First-principles data

With CHGNet 0.3.0 (machine-learned potential), we obtain for monoclinic H$_4$MnO$_2$Cl$_2$ (C2/m, no. 12) (+1.5% uniaxial strain along [001]) (remark: not the ground state; doubtful: it relaxed to a cell whose proportions differ from the given one's by over 8%) a volume of 14.5 Å³/atom. Measurements on unstrained H4MnO2Cl2 (C2/m) find a volume of 13.22 Å³/atom (diffraction).